According to r2SCAN, a neutral germanium-on-manganese antisite defect (Ge<sub>Mn</sub>) in Mn<sub>2</sub>Ga<sub>2</sub>Ge [P-3m1, no. 164] (30-atom cell, chemical potentials of the pure elements) has an E<sub>form</sub> of 1.14 eV.
According to r2SCAN+U shifted to the HSE06 gap, CaMnO2 [Fd-3m] has an optical absorption edge at 10 μm⁻¹ (direct transitions only) of 5.58 eV, a direct contribution to the absorption coefficient at 589 nm of 0.00 per μm and a photovoltaic efficiency limit of a 0.5 μm film from direct optical transitions of 0.0 %.
According to LDA, MgZrCu<sub>4</sub> [F-43m, no. 216] has a net spin moment of 0.00 μB per atom.
According to r2SCAN, LaAm<sub>2</sub>N<sub>3</sub> [C2/m, no. 12] has a formation energy per atom of -1.35 eV/atom.
According to AM05, Ga2Zn2O5 [P-3m1] (remark: doubtful) has a m<sub>h</sub>* (harmonic average over directions) of 1.257 m₀.
According to r2SCAN, KCa<sub>2</sub>LaF<sub>8</sub> [I4/mmm, no. 139] has a phononic thermal conductivity κ<sub>ph</sub> parallel to the crystallographic a axis at 300 K from the BTE at the r2SCAN level of 3.04 W m-1 K-1, a lattice contribution to the thermal conductivity along b at 300 K (Boltzmann transport, r2SCAN meta-GGA) of 3.04 W m-1 K-1, a lattice contribution to the c-axis thermal conductivity at 300 K from Boltzmann transport theory at the r2SCAN level of 2.90 W m-1 K-1, a MFP below which phonons contribute 50% of κ<sub>lat</sub> at 300 K (r²SCAN, BTE) of 17.9 nm, an average lattice thermal conductivity κ<sub>L</sub> at 300 K without isotope scattering (Boltzmann transport equation, r2SCAN) of 2.99 W m-1 K-1 and a Γ<sub>4ph</sub>/Γ<sub>total</sub> of heat-carrying phonons at 300 K (r2SCAN, BTE) of 9.4 %.
According to r2SCAN+rVV10, amorphous Zn50In40Sn10 oxide (remark: a learned potential made the glass; this method failed its lab check; its conductivities tend to be low) has an AF thermal conductivity at 300 K of 0.771 W m-1 K-1 and a coefficient of thermal diffusivity at 300 K of 0.298 mm²/s.
At the r2SCAN0 level, B20 RuGe shows a calculated E<sub>g</sub> of 1.36 eV. Measurements on RuGe (P213) find a band gap of 0.15 eV (B20 cubic, ceramic, electrical resistivity).
According to r2SCAN, Sr<sub>2</sub>Pt<sub>2</sub>Ga<sub>3</sub>Sn [Cm, no. 8] has a modulus of elasticity in shear of 31.3 GPa, an elastic modulus of 80.5 GPa, a Poisson ratio of 0.29, a mass density of 8.26 g/cc, a bulk modulus B of 58.9 GPa and an A<sub>U</sub> of 0.89.
At the r2SCAN level, K2ZrH6 [P-62m] shows a calculated minimum direct energy gap of 4.279 eV.
At the HSE06 level, β-CrAsO<sub>4</sub> shows a calculated min. direct gap of 3.94 eV.
According to HSE06, TiGe<sub>2</sub>O<sub>6</sub> [C2/c, no. 15] has a calculated min. direct gap of 5.19 eV and a bandgap calculated with spin–orbit coupling (SOC) of 5.13 eV.
At the r2SCAN+rVV10 level, amorphous Si51Al49 oxide (remark: a learned potential made the glass) shows a ρ of 2.603 g/cc, a Young's modulus E of 86.487 GPa, a cation coordination number (mean) of 4.186, an average bond length d<sub>avg</sub> of 1.714 Å and a formation energy E<sub>f</sub> of -3.038 eV/atom.
According to r2SCAN, Sc<sub>4</sub>Si<sub>2</sub>C [C2/m, no. 12] has a modulus of elasticity in shear of 64.7 GPa, an elastic modulus of 160 GPa, a Poisson ratio of 0.24, a mass density of 3.37 g/cc, a bulk modulus B of 100 GPa and an A<sub>U</sub> of 1.2.
According to r2SCAN, ScHf<sub>4</sub>N<sub>5</sub> [R-3m, no. 166] has an average QTAIM atomic volume of Sc of 8.9 Å³, an average QTAIM atomic volume of Hf of 11.0 Å³ and an average QTAIM atomic volume of N of 12.5 Å³.
At the r2SCAN with HSE06 band edges level, nitrogen substituting for sulfur (N<sub>S</sub>) in ordered Cd<sub>0.8</sub>Zn<sub>0.2</sub>S [R3m, no. 160] (Wyckoff 3a (0, 0, 0.65), at the chemical potential limit that most favors the defect) shows a midgap formation energy of 2.92 eV.
According to r2SCAN, ordered TiGe<sub>0.25</sub>Si<sub>1.75</sub> [I2<sub>1</sub>2<sub>1</sub>2<sub>1</sub>, no. 24] (for T = 600 K) (remark: metallic, and in good metals electrons carry most of the heat; by r2SCAN, their part is 52 W/(m K) at 300 K; the lattice part leaves out scattering by electrons, so may be too high) has a lattice component of thermal conductivity (κ<sub>l</sub>) of 5.8 W m-1 K-1, an isotope-pure lattice thermal conductivity (LTC) of 5.9 W m-1 K-1, a κ<sub>ph</sub> with boundary scattering for 100 nm grains of 3.9 W m-1 K-1, a thermal diffusivity α (lattice only) of 2.1 mm²/s, a C<sub>V</sub> of 2.81 MJ/(m³ K) and a specific-heat-weighted anharmonic phonon linewidth in percent of frequency of 1.1.
According to r2SCAN, Ba<sub>2</sub>AuIn [P4/mmm, no. 123] has an unscreened Drude plasma frequency ħω_p of 3.59 eV, a smallest principal Drude plasma energy ħω_p of 2.52 eV, an energy of the lowest-lying plasmon of 8.77 eV, a localised surface plasmon Q factor (−ε<sub>1</sub>/ε<sub>2</sub>) for 633 nm light of 0.42, an absorptance averaged over the solar spectrum in the opaque limit of 40 % and a light transmittance τ<sub>v</sub> of a 10 nm layer of 40 %.
According to HSE06, HfIn<sub>7</sub>Bi<sub>8</sub> [C2, no. 5] (two solute atoms far from each other) (remark: doubtful: it includes the strain energy of another functional's geometry) has a defect–defect interaction energy (negative if attractive) of 0.428 eV.
According to r2SCAN, SrSi<sub>7</sub>N<sub>10</sub> [Pc, no. 7] has a Fröhlich coupling constant α for electrons of 2.63, a binding energy of the electron polaron of 121 meV, an electron polaron mass of 0.79 m₀, a hole–LO-phonon Fröhlich coupling α<sub>h</sub> of 6.43 and an average ħω_LO of 44 meV.
At the AM05 level, Cs<sub>2</sub>HgS<sub>2</sub> [C2/m, no. 12] shows a CBM effective mass of 0.44 m₀.
At the r2SCAN+rVV10 level, Fe<sub>2</sub>CuAuP<sub>2</sub> [Cm, no. 8] shows a mass density of 9.45 g/cc, an energy above the convex hull of competing phases of 122 meV per atom and an energy of cohesion of 4.36 eV/atom.
At the r2SCAN level, YCoGe [Pnma, no. 62] shows an average QTAIM atomic volume of Y of 15.2 Å³, an average QTAIM atomic volume of Co of 16.3 Å³ and an average QTAIM atomic volume of Ge of 22.1 Å³.
At the r2SCAN with spin–orbit coupling level, ordered RuAs<sub>1.5</sub>P<sub>0.5</sub> [Pm, no. 6] (remark: The undoped crystal's own electrons and holes change the coefficient by 10 μV/K or more up to 10¹⁸ per cm³ at 600 K and up to 10²⁰ at 900 K, and the second set's often at heavier doping and lower temperature too. Those values hang on the gap, and on giving electrons and holes the same relaxation time. r2SCAN usually makes a gap too narrow. HSE06 gives these bands a gap of 0.84 eV) shows an undoped conductivity-to-relaxation-time ratio in the third most conductive principal direction at 300 K of 0.00016 ×10¹⁸ per Ω m s, an undoped conductivity-to-relaxation-time ratio in the third most conductive principal direction at 600 K of 0.052 ×10¹⁸ per Ω m s and an undoped conductivity-to-relaxation-time ratio in the third most conductive principal direction at 900 K of 0.54 ×10¹⁸ per Ω m s.
According to r2SCAN+rVV10, In<sub>2</sub>GaAs<sub>3</sub> [I-4m2, no. 119] (for T = 600 K) has a lattice contribution to the thermal conductivity along a within one grain of size 100 nm of 4.1 W m-1 K-1, a lattice thermal conductivity κ<sub>L</sub> of an individual 100 nm crystallite along the b axis of 4.1 W m-1 K-1 and a c-axis lattice thermal conductivity of a single 100 nm grain of 2.7 W m-1 K-1.
According to r2SCAN+rVV10, Hf<sub>2</sub>Sb<sub>2</sub>S<sub>7</sub> [Imm2, no. 44] has a m<sub>e</sub>* along a of 0.41 m₀, an electron effective mass along the b axis of 1.7 m₀ and an effective electron mass in the c direction of 8.1 m₀.
At the r2SCAN+U level, CuMg(SO<sub>4</sub>)<sub>2</sub> [P2<sub>1</sub>/c, no. 14] shows a Néel temperature T<sub>N</sub> of 12 K, a mean-field ordering temperature of 25 K, a θ<sub>CW</sub> of -26 K, a magnon bandwidth of 13 meV, a maximum spin-wave velocity of 8.3 km/s and a lowest magnon velocity of 0.53 km/s.
At the r2SCAN level, Ra<sub>2</sub>HfSnO<sub>6</sub> [Fm-3m, no. 225] shows a highest NQR transition frequency for O of 1.16 MHz.
At the r2SCAN level, LaIrZn<sub>2</sub> [R3m, no. 160] shows a reflectance at a wavelength of 450 nm of 51 %, a reflectance at a wavelength of 550 nm of 57 %, a reflectance at a wavelength of 633 nm of 61 % and a reflectance at a wavelength of 650 nm of 60 %.
According to r2SCAN, EuCrO4(OH) [P21/c] has a hole mass 11° off the c-axis of 23 m₀, a hole effective mass along b of 37 m₀ and a m<sub>h</sub>* (11° from a*) of 41 m₀.
At the HSE06 level, WPtS<sub>2</sub>Se<sub>2</sub> [C2/m, no. 12] shows a calculated E<sub>g</sub> of 0.00 eV.
At the SCAN level, Ba<sub>2</sub>YInTe<sub>5</sub> [Cmc2<sub>1</sub>, no. 36] shows a formation energy per atom of -1.50 eV/atom.